DFT results

monoclinic PbCu6O2(SeO3)2Cl5 (space group C2/m, No. 12) by r2SCAN+U+rVV10 => calculated band gap 1.27 eV
β-gallia-structured Al2O3 (100)–Pt (111) interface by r2SCAN+rVV10 (remark: this method failed a lab check: a work of adhesion's change between two substrates) => work of separation 0.70 J/m², work of adhesion (at most twice the metal's surface energy) 0.70 J/m², contact angle 132 degrees [measured: Pt on Al2O3: work of adhesion = 1.817 J/m² (solid metal, grain boundary groove)]
orthorhombic Nb4O5 (space group Cmmm, No. 65) by DFT (r2SCAN) => volume 12.3 Å³ per atom [measured: Nb4O5 (P42/nmc): volume = 11.83 Å³/atom (diffraction)]
orthorhombic Sr5Ca7 (space group Pmm2, No. 25) by DFT (r2SCAN) => electrons outside the atoms per formula unit 0.35
Sb(0001) on YPO4(100) (zircon structure) by r2SCAN+rVV10 (remark: this method failed a lab check: a work of adhesion's change between two substrates) => work of separation 0.32 J/m², work of adhesion (at most twice the metal's surface energy) 0.32 J/m², contact angle 86 degrees
tetragonal Al3BN2P2 (space group P-4m2, No. 115) by DFT (PBEsol) => shear modulus (Hill average) 91.88 GPa, Young's modulus (Hill average) 229.3 GPa, elastic constant C11 297.4 GPa, elastic constant C12 47.23 GPa, elastic constant C13 116.1 GPa
C10H8O6Pb (space group C2/c) by r2SCAN+rVV10 shifted to the HSE06 gap => onset of direct absorption at 1 per μm 5.24 eV, calculated onset above band gap 0.11 eV, onset of direct absorption at 10 per μm 5.28 eV, direct absorption at 589 nm 0.00 per μm, efficiency of an ideal solar cell 0.5 μm thick by direct absorption 0.0 %
rhombohedral Cs6OCl4 (space group R-3c, No. 167) by hybrid DFT (HSE06) => calculated least direct gap 3.36 eV, calculated band gap with spin-orbit coupling 3.36 eV
FeNiAs6 (space group C2/m) by DFT (r2SCAN) => states at the Fermi level 0.012 per eV per atom
trigonal K3RbTl4S4 (space group P3m1, No. 156) by DFT (r2SCAN) => volume 32.6 Å³ per atom
monoclinic Sn2MnTe4(100) (space group C2/m, No. 12), film 20.3 angstroms in thickness by HSE12 (remark: doubtful: this k-mesh is coarse for a metal) => work function 4.78 eV
tetragonal MnNi2Cu (space group I-4m2, No. 119) by DFT (r2SCAN) => electrons per atom (filled shells, Mn 3d) 5.6, band centre from the Fermi level (filled shells, Mn 3d) -2.92 eV, electrons per atom (filled shells, Ni 3d) 8.9, band centre from the Fermi level (filled shells, Ni 3d) -1.77 eV, electrons per atom (filled shells, Cu 3d) 9.7, band centre from the Fermi level (filled shells, Cu 3d) -3.18 eV
tetragonal BaLaMn2O6 (space group P4/mmm, No. 123) by DFT (r2SCAN) => net magnetic moment 0.70 μB per atom [measured: saturation moment per atom = 0.6 μB (A-site ordered perovskite, tetragonal, in 5 T field, magnetization)]
monoclinic Sc2Fe (space group C2/m, No. 12) by DFT (r2SCAN) => electrons per atom (filled shells, Sc 3d) 1.9, band centre from the Fermi level (filled shells, Sc 3d) -1.37 eV, electrons per atom (filled shells, Fe 3d) 6.9, band centre from the Fermi level (filled shells, Fe 3d) -2.30 eV
tetragonal Sn5AsTe4 (space group I4, No. 79) by r2SCAN+rVV10 => formation energy -0.22 eV per atom
trigonal SrMg2S3 (space group P-3m1, No. 164), temperature: 300 K by DFT (r2SCAN) => lattice thermal conductivity (a) 4.0 W/(m K), lattice thermal conductivity (b) 4.0 W/(m K), lattice thermal conductivity (c) 3.3 W/(m K)
tetragonal NbGe2 (space group I4/mmm, No. 139) by BEEF-vdW => lowest optical phonon at the zone centre (negative if imaginary) 155.3 cm⁻¹
monoclinic Ba2Zn2P3 (space group C2/m, No. 12), temperature: 300 K by r2SCAN+rVV10 => lattice thermal conductivity (a) 1.1 W/(m K), lattice thermal conductivity (b) 1.9 W/(m K), lattice thermal conductivity (c) 0.86 W/(m K)
cubic Ti3Co8ZnSi4 (space group Pm-3m, No. 221) by DFT (r2SCAN) => shear modulus 114 GPa, Young's modulus 291 GPa
orthorhombic Sb2O2(SO4) (space group P2_12_12, No. 18), conduction-band electrons by r2SCAN + SOC => Seebeck coefficient at 600 K (doping 1e+18 per cm³) -711 μV/K, Seebeck coefficient at 600 K (doping 1e+19 per cm³) -513 μV/K, Seebeck coefficient at 600 K (doping 1e+20 per cm³) -319 μV/K, Seebeck coefficient at 600 K (doping 1e+21 per cm³) -148 μV/K
Ba2LaNb0.5Bi0.5O6 (space group C2/m, No. 12), random solid solution by hybrid DFT (HSE06) => calculated band gap with spin-orbit coupling 3.86 eV
V4O9 (space group C2/m) by r2SCAN+U => energy above hull 1 meV/atom, density 3.29 g/cm³ [measured: V4O9 (orthorhombic, Pnma): density = 3.77 g/cm³ (X-ray density)]
orthorhombic SrNi5P3 (space group Cmcm, No. 63) by DFT (r2SCAN) => nearest neighbours (Ni–P) 2.17 Å, nearest neighbours (Sr–P) 3.09 Å
CdB (space group R-3m) by r2SCAN+rVV10 => calculated band gap 0.00 eV